Calculated properties

## chalcopyrite CuGaTe₂
r2SCAN, from the elastic constants results
polycrystalline longitudinal sound velocity: 3.95 km s⁻¹
polycrystalline transverse sound velocity: 2.19 km s⁻¹
elastic Debye temperature: 238 K
experiment: longitudinal speed of sound 3.817 km/s, transverse speed of sound 2.12 km/s (by ultrasonic pulses), Debye temperature 183 K (chalcopyrite)